{"compound": "RbCeSe2", "space_group": "R-3m", "method": "r2SCAN+rVV10", "mean atomic volume [A^3/atom]": 32.9, "measured": "volume = 32.86 Å³/atom (153 K, diffraction)"}
{"compound": "triclinic BaCoO8S2", "space_group": "P-1, No. 2", "method": "r2SCAN+U", "mean atomic volume [A^3/atom]": 13.9}
{"compound": "Cd6SeS3Te2", "space_group": "C2", "method": "r2SCAN", "mean atomic volume [A^3/atom]": 29.0}
{"compound": "monoclinic O4TiZr", "space_group": "C2, No. 5", "system": "ε_biax = +3% in the (001) plane", "method": "r2SCAN", "mean atomic volume [A^3/atom]": 13.3}
{"compound": "cubic Y3Zr", "space_group": "Pm-3m, No. 221", "method": "PBEsol", "mean atomic volume [A^3/atom]": 28.0}
{"compound": "orthorhombic Ba2Se4V", "space_group": "Pnma, No. 62", "method": "r2SCAN", "mean atomic volume [A^3/atom]": 30.4}
{"compound": "Nb3C", "space_group": "Pmmn", "method": "r2SCAN", "mean atomic volume [A^3/atom]": 15.3}
{"compound": "orthorhombic PbZr", "space_group": "Cmcm, No. 63", "method": "r2SCAN", "mean atomic volume [A^3/atom]": 24.8}
{"compound": "rhombohedral Pb2S5Zn3", "space_group": "R3m, No. 160", "system": "3 GPa", "method": "BEEF-vdW", "mean atomic volume [A^3/atom]": 24.3}
{"compound": "tetragonal Al2IrPt", "space_group": "P4/mmm, No. 123", "method": "r2SCAN", "mean atomic volume [A^3/atom]": 13.9}
{"compound": "LaMg2Ge2", "space_group": "I4/mmm", "method": "r2SCAN", "mean atomic volume [A^3/atom]": 22.4}
{"compound": "tetragonal CdScY", "space_group": "I4mm, No. 107", "method": "LAK", "mean atomic volume [A^3/atom]": 27.3}
{"compound": "orthorhombic GeO4Zr", "space_group": "Cmmm, No. 65", "method": "N12", "mean atomic volume [A^3/atom]": 10.9, "measured": "GeO4Zr (I41/a): volume = 10.41 Å³/atom (diffraction)"}
{"compound": "Ge3B7As3N7", "space_group": "P-3", "method": "r2SCAN", "mean atomic volume [A^3/atom]": 14.7}
{"compound": "rhombohedral MoO6Sc3", "space_group": "R-3, No. 148", "method": "r2SCAN+U+rVV10", "mean atomic volume [A^3/atom]": 12.0}
{"compound": "orthorhombic Ga2MnO8Sb", "space_group": "Cmmm, No. 65", "system": "15 GPa", "method": "HSE06", "mean atomic volume [A^3/atom]": 9.6}
{"compound": "monoclinic Cl6GdRh", "space_group": "C2, No. 5", "method": "r2SCAN+rVV10", "mean atomic volume [A^3/atom]": 25.4}
{"compound": "monoclinic As6MoWY2", "space_group": "Pm, No. 6", "method": "PBEsol", "mean atomic volume [A^3/atom]": 29.3}
{"compound": "Mg2Be2ZnTe5", "space_group": "R3m", "method": "PBEsol", "mean atomic volume [A^3/atom]": 22.3}
{"compound": "Cs3Pu3SbS8", "space_group": "R-3m", "method": "r2SCAN+rVV10", "mean atomic volume [A^3/atom]": 31.1}
{"compound": "monoclinic O8S2ScV", "space_group": "P2_1/c, No. 14", "method": "HSE06", "mean atomic volume [A^3/atom]": 14.2}
{"compound": "cubic CuHfInPd", "space_group": "F-43m, No. 216", "system": "ε_biax = +1.5% in the (110) plane", "method": "HSE06", "mean atomic volume [A^3/atom]": 17.3}
{"compound": "Ga7N6Sb", "space_group": "R3m", "method": "SevenNet-0 (machine-learned potential)", "mean atomic volume [A^3/atom]": 14.0}
{"compound": "CaMg2Bi2", "space_group": "P-3m1", "system": "at 1 GPa", "method": "r2SCAN-L", "mean atomic volume [A^3/atom]": 29.0, "measured": "CaMg2Bi2 (P-3m1) at ambient pressure: volume = 29.57 Å³/atom (173 K, diffraction)"}
{"compound": "triclinic BrCl5Cs3Lu", "space_group": "P1, No. 1", "method": "PET-MAD-S 1.6 (machine-learned potential)", "mean atomic volume [A^3/atom]": 38.3}
{"compound": "tetragonal Li2S4SiZn", "space_group": "I-4, No. 82", "method": "r2SCAN", "mean atomic volume [A^3/atom]": 19.4}
{"compound": "monoclinic AuNb2", "space_group": "C2/m, No. 12", "method": "r2SCAN", "mean atomic volume [A^3/atom]": 17.8}
{"compound": "triclinic MgNbO3", "space_group": "P-1, No. 2", "method": "r2SCANh", "mean atomic volume [A^3/atom]": 11.0}
{"compound": "schneiderhöhnite (As5Fe4O13)", "method": "r2SCAN+U", "mean atomic volume [A^3/atom]": 13.7, "measured": "volume = 13.43 Å³/atom (diffraction)"}
{"compound": "ZnTaSbO6", "space_group": "P42/mnm", "system": "random alloy", "method": "r2SCAN", "mean atomic volume [A^3/atom]": 11.4}
{"compound": "Al2Si5C5N2", "space_group": "R3m", "method": "r2SCAN+rVV10", "mean atomic volume [A^3/atom]": 10.3}
{"compound": "tetragonal Ge2NiRuSm", "space_group": "I-4m2, No. 119", "system": "4.5 GPa", "method": "r2SCAN", "remark": "doubtful: the cells may be in different spin or electronic states, so their differences needn't come from the stated change", "mean atomic volume [A^3/atom]": 16.9}